Simulation summary

crystal	symmetry	case	theory	result	experimental value
LaNa3S3	R-3	-	PET-OMAD-S (machine-learned potential)	VRH shear modulus G 15.77 GPa; E_VRH 41.15 GPa; second-order elastic constant C11 61.32 GPa; second-order elastic constant C12 28.40 GPa; second-order elastic constant C13 25.86 GPa; second-order elastic constant C33 40.77 GPa	-
BeMg2SSe2	Imm2	-	DFT-PBEsol	VRH shear modulus G 21.01 GPa; E_VRH 56.46 GPa; VRH Poisson's ratio 0.343; longitudinal sound velocity v_l (polycrystalline) 5.273 km s⁻¹; polycrystalline transverse sound velocity 2.575 km s⁻¹	-
FrZnI3	P63/mmc	-	PET-MAD-S 1.6+D3(BJ) (machine-learned potential)	VRH shear modulus G 8.44 GPa; E_VRH 21.80 GPa; second-order elastic constant C11 33.43 GPa; second-order elastic constant C12 12.25 GPa; second-order elastic constant C13 5.78 GPa; second-order elastic constant C33 42.92 GPa	-
K2CaTa2O7	I4/mmm	-	DFT-PBEsol	VRH shear modulus G 60.41 GPa; E_VRH 152.4 GPa; second-order elastic constant C11 308.5 GPa; second-order elastic constant C12 50.81 GPa; second-order elastic constant C13 42.83 GPa	-
RbSrSb	P63/mmc	on the lattice of KSrSb	DFT-r2SCAN	VRH shear modulus G 20.85 GPa; E_VRH 51.25 GPa; second-order elastic constant C11 63.58 GPa; second-order elastic constant C12 24.43 GPa; second-order elastic constant C13 17.70 GPa	-
PbZn4S3Se2	C2/m	-	PET-OMAD-S (machine-learned potential)	VRH shear modulus G 28.68 GPa; E_VRH 73.44 GPa; VRH Poisson's ratio 0.280; longitudinal sound velocity v_l (polycrystalline) 3.867 km s⁻¹; polycrystalline transverse sound velocity 2.137 km s⁻¹; Debye temperature (elastic) 265.1 K	-
Cs2K2BeSb2	R-3m	-	PET-MAD-S 1.6 (machine-learned potential)	VRH shear modulus G 3.32 GPa; E_VRH 9.11 GPa; second-order elastic constant C11 17.99 GPa; second-order elastic constant C12 8.27 GPa; second-order elastic constant C13 6.44 GPa; second-order elastic constant C33 27.34 GPa	-
Ta4ZnPd5	Cmmm	-	PET-OMat-S (machine-learned potential)	VRH shear modulus G 51.72 GPa; E_VRH 141.1 GPa; VRH Poisson's ratio 0.364; longitudinal sound velocity v_l (polycrystalline) 4.215 km s⁻¹; polycrystalline transverse sound velocity 1.950 km s⁻¹; Debye temperature (elastic) 258.8 K	-
TaNb2Si3Ge3	C2	-	SevenNet-l3i5 (machine-learned potential)	VRH shear modulus G 79.07 GPa; E_VRH 201.3 GPa; VRH Poisson's ratio 0.273; longitudinal sound velocity v_l (polycrystalline) 5.663 km s⁻¹; polycrystalline transverse sound velocity 3.164 km s⁻¹; Debye temperature (elastic) 419.5 K	-
Mg2SnSiN4	I-42m	-	PET-OMAD-S (machine-learned potential)	VRH shear modulus G 79.66 GPa; E_VRH 203.3 GPa; second-order elastic constant C11 208.9 GPa; second-order elastic constant C12 139.0 GPa; second-order elastic constant C13 109.1 GPa; second-order elastic constant C33 227.8 GPa	-
V2CrFe	Fm-3m	-	MACE-MPA-0 (machine-learned potential)	VRH shear modulus G 100.6 GPa; E_VRH 264.6 GPa; second-order elastic constant C11 392.1 GPa; second-order elastic constant C12 162.2 GPa; second-order elastic constant C44 91.97 GPa; VRH Poisson's ratio 0.315	-
LiAgO	Cmmm	-	MACE-MPA-0 (machine-learned potential)	VRH shear modulus G 37.26 GPa; E_VRH 96.31 GPa; highest Γ-point phonon frequency of the simulation cell 598.5 cm⁻¹; VRH Poisson's ratio 0.292; longitudinal sound velocity v_l (polycrystalline) 4.724 km s⁻¹; polycrystalline transverse sound velocity 2.560 km s⁻¹	-
Si4SeS	P-1	-	r²SCAN+rVV10	VRH shear modulus G 28.04 GPa; E_VRH 68.06 GPa; energy of mixing ΔE_mix (reference states: Si2Se and Si2S, both in space group Cmcm) -1.732 meV/atom; VRH Poisson's ratio 0.214	-
Cd2HgSSe2	Cmc21	-	Stillinger-Weber (force field)	VRH shear modulus G 29.14 GPa; E_VRH 74.61 GPa; VRH Poisson's ratio 0.280; longitudinal sound velocity v_l (polycrystalline) 3.877 km s⁻¹; polycrystalline transverse sound velocity 2.142 km s⁻¹; Debye temperature (elastic) 237.4 K	-
Cd4ZnS3Te2	Cm	-	MACE-MPA-0 (machine-learned potential)	VRH shear modulus G 15.80 GPa; E_VRH 42.45 GPa; VRH Poisson's ratio 0.343; longitudinal sound velocity v_l (polycrystalline) 3.635 km s⁻¹; polycrystalline transverse sound velocity 1.776 km s⁻¹; Debye temperature (elastic) 193.9 K	-
Zr12In2BiAs	Fm-3	-	PET-MAD-S 1.6 (machine-learned potential)	VRH shear modulus G 51.33 GPa; E_VRH 130.0 GPa; second-order elastic constant C11 171.8 GPa; second-order elastic constant C12 53.38 GPa; second-order elastic constant C44 46.65 GPa; VRH Poisson's ratio 0.267	-
MgScRu	P-62m	-	DFT-PBEsol	VRH shear modulus G 31.14 GPa; E_VRH 84.87 GPa; second-order elastic constant C11 145.9 GPa; second-order elastic constant C12 100.6 GPa; second-order elastic constant C13 79.46 GPa; second-order elastic constant C33 126.4 GPa	-
Mg4SnSe2Te3	R3m	-	PET-OMAD-S (machine-learned potential)	VRH shear modulus G 29.72 GPa; E_VRH 74.89 GPa; second-order elastic constant C11 87.66 GPa; second-order elastic constant C12 31.26 GPa; second-order elastic constant C13 35.53 GPa; second-order elastic constant C33 88.04 GPa	-
FeB-type lanthanum monosilicide	Pnma	-	PET-OMAD-S (machine-learned potential)	VRH shear modulus G 31.83 GPa; E_VRH 82.29 GPa; VRH Poisson's ratio 0.293; longitudinal sound velocity v_l (polycrystalline) 4.406 km s⁻¹; polycrystalline transverse sound velocity 2.385 km s⁻¹; Debye temperature (elastic) 271.8 K	Debye temperature 317 K (ceramic, calorimetric, heat capacity)
La4NiPt3Bi4	P-43m	-	DFT-PBEsol	VRH shear modulus G 36.87 GPa; E_VRH 96.73 GPa; highest Γ-point phonon frequency of the simulation cell 154.1 cm⁻¹; energy of mixing ΔE_mix (reference states: LaNiBi and LaPtBi, both in space group F-43m) 7.798 meV/atom; VRH Poisson's ratio 0.312; longitudinal sound velocity v_l (polycrystalline) 3.553 km s⁻¹	-
Zr6CuSn	Pm-3	-	PET-OMat-S (machine-learned potential)	VRH shear modulus G 48.23 GPa; E_VRH 124.6 GPa; second-order elastic constant C11 207.5 GPa; second-order elastic constant C12 45.91 GPa; second-order elastic constant C44 33.69 GPa; VRH Poisson's ratio 0.292	-
CsPbTlCl6	P312	-	MACE-MPA-0 (machine-learned potential)	VRH shear modulus G 4.43 GPa; E_VRH 11.57 GPa; second-order elastic constant C11 17.91 GPa; second-order elastic constant C12 9.54 GPa; second-order elastic constant C13 6.06 GPa; second-order elastic constant C33 13.07 GPa	-
BeCu2Br4	I-42m	-	MACE-MPA-0 (machine-learned potential)	VRH shear modulus G 12.75 GPa; E_VRH 32.67 GPa; second-order elastic constant C11 40.71 GPa; second-order elastic constant C12 13.62 GPa; second-order elastic constant C13 20.04 GPa; second-order elastic constant C33 34.75 GPa	-
SnSi11	P-4m2	-	GFN1-xTB (tight binding)	VRH shear modulus G 41.15 GPa; E_VRH 105.7 GPa; second-order elastic constant C11 143.9 GPa; second-order elastic constant C12 38.04 GPa; second-order elastic constant C13 61.73 GPa	-
Mg2AuN	R3m	-	PET-MAD-S 1.6 (machine-learned potential)	VRH shear modulus G 45.68 GPa; E_VRH 117.0 GPa; second-order elastic constant C11 178.4 GPa; second-order elastic constant C12 54.89 GPa; second-order elastic constant C13 54.97 GPa; second-order elastic constant C33 124.2 GPa	-
BiSb3P4Se4	P1	-	rVV10	VRH shear modulus G 11.13 GPa; E_VRH 28.36 GPa; VRH Poisson's ratio 0.274	-
Ba3In4O9	R32	-	SevenNet-l3i5 (machine-learned potential)	VRH shear modulus G 41.29 GPa; E_VRH 109.4 GPa; second-order elastic constant C11 179.5 GPa; second-order elastic constant C12 80.76 GPa; second-order elastic constant C13 52.05 GPa; second-order elastic constant C33 206.0 GPa	-
SiGe	P63mc	-	DFT-r2SCAN	VRH shear modulus G 63.36 GPa; E_VRH 151.9 GPa; second-order elastic constant C11 175.7 GPa; second-order elastic constant C12 45.41 GPa; second-order elastic constant C13 29.36 GPa	-
Ta3HfW2	P4/mmm	-	PET-OMat-S (machine-learned potential)	VRH shear modulus G 51.60 GPa; E_VRH 141.4 GPa; second-order elastic constant C11 271.0 GPa; second-order elastic constant C12 144.3 GPa; second-order elastic constant C13 140.2 GPa; second-order elastic constant C33 250.8 GPa	-
Na2InGaTe4	Amm2	-	MACE-MPA-0 (machine-learned potential)	VRH shear modulus G 4.31 GPa; E_VRH 12.15 GPa; VRH Poisson's ratio 0.409; longitudinal sound velocity v_l (polycrystalline) 2.607 km s⁻¹; polycrystalline transverse sound velocity 1.023 km s⁻¹; Debye temperature (elastic) 103.3 K	-
MnFe2PtNi2	C2/m	-	PET-OMat-S (machine-learned potential)	VRH shear modulus G 69.07 GPa; E_VRH 172.9 GPa; VRH Poisson's ratio 0.252; longitudinal sound velocity v_l (polycrystalline) 4.405 km s⁻¹; polycrystalline transverse sound velocity 2.537 km s⁻¹; Debye temperature (elastic) 362.8 K	-
AgIn3As2Te2	P-4m2	-	DFT-PBEsol	VRH shear modulus G 18.79 GPa; E_VRH 50.18 GPa; second-order elastic constant C11 79.37 GPa; second-order elastic constant C12 29.97 GPa; second-order elastic constant C13 42.47 GPa; second-order elastic constant C33 68.32 GPa	-